formula  space group  case  theory  remark  mean atomic volume [Å³/atom]  experiment
orthorhombic tantalum sulfide (Ta2S5)  Cmmm  -  SCAN+rVV10  -  24.1  -
In4As3Bi  Amm2  -  r2SCAN+D3(BJ)+SOC  -  30.4  -
triclinic platinum gold boride (Pt6AuB3)  P1  -  r2SCAN  -  13.8  -
RaN2  C2/c  -  PBEsol  -  19.4  -
orthorhombic ZnBaTe2O7  Ama2  (001) biaxial strain, ε = -1%  r2SCAN  -  14.0  unstrained ZnBaTe2O7 (Ama2): volume = 14.12 Å³/atom (296 K, diffraction)
monoclinic barium tin oxide (BaSn2O3)  C2/c  external pressure of 1 GPa  r2SCAN  -  20.4  -
hexagonal Sc4SbN2S  P-6m2  -  r2SCAN  -  15.6  -
In4Al3As2Sb5  R3m  -  HSE06  -  30.6  -
theta-CuAl2  I4/mcm  -  vdW-DF2  -  15.8  volume = 14.96 Å³/atom (diffraction)
monoclinic IrGeAs  P2_1/c  -  r2SCAN  -  17.1  -
CrB-type NiB  -  -  LDA  -  7.6  volume = 8.02 Å³/atom (diffraction)
monoclinic intermetallic Ta2CuPdAl2  C2/m  -  EAM (force field)  doubtful: it relaxed to a cell whose proportions differ from the given one's by over 8%  16.1  -
tetragonal intermetallic Pt5Co2Sn  I4/mmm  -  PBEsol  -  14.5  -
hexagonal intermetallic CsK3  P6_3/mmc  -  r2SCAN  -  88.1  -
CsCl-type AlPd  -  under uniaxial strain of +1% in the [111] direction  EAM (force field)  -  16.2  -
monoclinic intermetallic Ba2AuIn3  Cm  -  PBEsol  -  29.6  -